Simulation summary

At the r2SCAN level, Cr$_{3}$GaLi$_{4}$O$_{8}$ [P2/m] shows a Curie Weiss temperature of -239 K, a magnon bandwidth of 42 meV and a fastest magnon speed of 11 km/s.
According to r2SCAN+U, CrGe$_{2}$O$_{8}$Pa [I-4m2] has a Curie Weiss temperature of 0.68 K.
At the r2SCAN+U+rVV10 level, Hg3MnS2F6 [P-3m1] shows a Curie Weiss temperature of -0.13 K.
At the r2SCAN+U level, Ni3TeO6 [R-3] shows a Curie Weiss temperature of -26 K. Experimentally, Ni3TeO6 (R3) has a Curie-Weiss temperature of -49 K (from the magnetic susceptibility).